r²SCAN+U+rVV10 gives CoRb2I4 in P21/m, monoclinic a Co–I nearest-neighbor distance of 2.60 Å and a Rb–I nearest-neighbor distance of 3.60 Å. r²SCAN+rVV10 gives Cs6HF5 in C2/m a ⟨q_Bader⟩(Cs) of 0.87 e, a ⟨q_Bader⟩(H) of -0.75 e and a ⟨q_Bader⟩(F) of -0.89 e. r2SCAN predicts that CaPbO2 in C2/c has a formation energy from the elements of -2.11 eV atom⁻¹. GFN1-xTB (tight binding) gives SnSi8C in R3m, rhombohedral a DOS within ~0.2 eV of EF of 0.161 states/eV per atom. PBEsol predicts that the (110) facet of Sn2OFBr in Cmme, orthorhombic (5.1 Å thick film) has a surface IP of 5.20 eV. GW (G₀W₀@HSE06) predicts that cubic lanthanum aluminate in Pm-3m, cubic has a calculated Eg (direct) of 5.540 eV. Experimentally, LaAlO3 (R-3c) has a band gap of 5.6 eV (single crystal, optical measurement). r²SCAN+rVV10 with HSE06 band edges predicts that substitutional fluorine on the tellurium site (F_Te) in BiSbTe3 in R3m, rhombohedral (3a position (0, 0, 0.39), optimal growth conditions for forming this defect) (remark: further charges may be stable) has a defect formation energy ΔHD,q (q = +1, EF = EV) of 0.77 eV and a defect formation energy ΔHD,q (q = -1, EF = EV) of 1.95 eV. r2SCAN predicts that Ga4YCa2 in Immm, orthorhombic has a modulus of rigidity of 38.5 GPa, a Young's modulus of 92.9 GPa, a ν of 0.21, a mass density of 4.47 g/cm³, a modulus of hydrostatic compression of 51.3 GPa and a universal elastic anisotropy (AU) of 0.36. r2SCAN predicts that HfTi2SnC in P4/mmm has an abs(m_spin) on Ti (SOC) of 0.38 μ_B. r²SCAN+rVV10 predicts that trigonal Cs2PtC2 (10-10)/cubic GaAs (110) has a work of separation of 0.28 J/m², a shortest nearest-neighbour distance across the interface of 3.69 Å and an interface dipole potential of -2.02 eV. r2SCAN gives NbBa2SbO6 in R3, rhombohedral a clamped-ion dielectric permittivity ε(∞) of 4.66, a frequency of the softest optical mode at the Brillouin-zone center of 71 1/cm, a highest optical phonon frequency for q → 0 including the nonanalytic term of 806 1/cm and an average frequency ω_avg of the polar lattice vibrations of 118 1/cm. r2SCAN gives ordered Hf0.75Ti0.25O2 in P-1, triclinic a root-mean-square displacement of Hf along one axis at 0 K of 0.027 Å, a root-mean-square displacement of Ti along one axis at 0 K of 0.039 Å and a root-mean-square displacement of O along one axis at 0 K of 0.053 Å. r2SCAN predicts that Sc2OSe2 in Ibam has a slope of Eg versus pressure of -33.4 meV/GPa, a calculated volume deformation potential of the band gap aV of 3.20 eV, a calculated dE_g^dir/d ln V of 2.30 eV and a modulus of hydrostatic compression of 95.8 GPa. BEEF-vdW predicts that NiFrH in Cmcm, orthorhombic has a lowest ω_opt(Γ) (< 0 if imaginary) of 32.52 1/cm. r²SCAN with HSE06 band edges predicts that substitutional fluorine on the selenium site (F_Se) in AgTmSe2 in P212121, orthorhombic (Wyckoff site 4a, x = 0.23, y = 0.58, z = 0.73) has a ZPL for capture of a valence-band hole (initial charge state -1) of 1.27 eV, a Franck–Condon shift for hole capture at charge -1 of 0.58 eV, an average phonon energy for hole capture in charge state -1 of 16 meV, a lower bound on the HR factor for hole capture at charge -1 of 35.8, a classical barrier for nonradiative hole capture in charge state -1 of 0.21 eV and a vertical emission energy for radiative hole capture by the -1 state of 0.69 eV. r2SCAN predicts that ZnPd9Zr2 in P4/mmm, tetragonal has a C11 of 238 GPa, a C12 of 148 GPa, a C13 of 147 GPa, a C33 of 226 GPa, a C44 of 96.6 GPa and a C66 of 87.8 GPa. r2SCAN gives In2NbTi5 in I4/mmm, tetragonal a Vzz(Nb) of 9.90 ×10²¹ V/m², an electric field gradient asymmetry η at the niobium nucleus of 0.00, a magnitude of the Nb quadrupole coupling constant of 76.6 MHz, a frequency of the uppermost Nb NQR line of 12.8 MHz, a Vzz(In) of -9.16 ×10²¹ V/m² and an electric field gradient asymmetry η at the indium nucleus of 0.00. r²SCAN+rVV10 predicts that hexagonal Cd (10-10)/cubic BAs (110) has a shortest nearest-neighbour distance across the interface of 2.30 Å and an interface dipole potential of -1.21 eV. r2SCAN gives Co2MnAs in Fm-3m, cubic a total magnetic moment per atom of 1.50 Bohr magnetons per atom. GFN1-xTB (tight binding) gives Ge3C in P63mc a lowest ω_opt(Γ) (< 0 if imaginary) of 42.70 1/cm. r2SCAN gives In4Ni4La3 in Immm, orthorhombic an interband ε2 at 3 eV of 13 and an interband ε2 at 5 eV of 5.5. r²SCAN+rVV10 predicts that hexagonal Li3N (10-10)/tetragonal CuAlS2 (110) has a work of separation of 1.25 J/m², a shortest nearest-neighbour distance across the interface of 1.80 Å and an interface dipole potential of -1.51 eV. r2SCAN predicts that InPd9Sb2 in P4/mmm, tetragonal has a C11 of 221 GPa, a C12 of 129 GPa, a C13 of 135 GPa, a C33 of 216 GPa, a C44 of 65.0 GPa and a C66 of 56.1 GPa. r2SCAN predicts that Mg8B5N10I in Imma, orthorhombic has an rms displacement of N along the a axis at 298 K of 0.082 Å, a square root of the b-axis mean-square displacement of N at 298 K of 0.100 Å, a u_rms,∥c(N, 298 K) of 0.096 Å, an rms displacement of I along the a axis at 298 K of 0.095 Å, a square root of the b-axis mean-square displacement of I at 298 K of 0.162 Å and a u_rms,∥c(I, 298 K) of 0.164 Å. HSE06 gives CsNaNpBr6 in P-31c a calculated smallest direct band-gap energy Eg,dir of 3.25 eV. DD-RSH-CAM gives substitutional fluorine on the sulfur site (F_S) in ordered ZnSe0.75S0.25 in R3m, rhombohedral a (+/-) CTL above the VBM of 2.43 eV and a (+/-) CTL below the CBM of 0.67 eV. PBEsol gives Cd3HgTe4 in R3m (remark: doubtful) an isotropic average of the lattice thermal conductivity tensor at room temperature of 2.253 W/m-K, a κL along the c axis at room temperature of 1.787 W/m-K and a mean κ_lat of the monoisotopic crystal at room temperature of 2.277 W/m-K. r2SCAN gives Co6Hf2B in P4/mmm, tetragonal a total magnetic moment per atom of 0.33 Bohr magnetons per atom. PET-OMat-S (machine-learned potential) predicts that Al6AgSr in P4/mmm, tetragonal has a formation energy from the elements of -0.15 eV atom⁻¹. r2SCAN predicts that RuY2LaCa in P4/mmm, tetragonal has a plasma frequency of 2.88 eV, a r.m.s. Fermi speed of 3.98 ×10⁵ m/s, a resistivity–mean free path product (ρλ) of 25.6 ×10⁻¹⁶ Ω m², a ħω_p,min of 2.61 eV, an ωp,max of 3.36 eV and an electrical resistivity times electron mean free path (ρ·λ) for transport along the best axis of 19.2 ×10⁻¹⁶ Ω m². PBEsol predicts that VBaSbO6 in P312, trigonal has a median optical transition energy E_med of 5.963 eV. HSE06 gives substitutional terbium on the cadmium site (Tb_Cd) in Cd5OS4 in I-4m2, tetragonal (reduced coordinates (0, 0, 0.22), position 4e) (remark: 4f levels left out) a (+/0) CTL above the VBM of 1.72 eV and a (+/0) CTL below the CBM of 0.02 eV.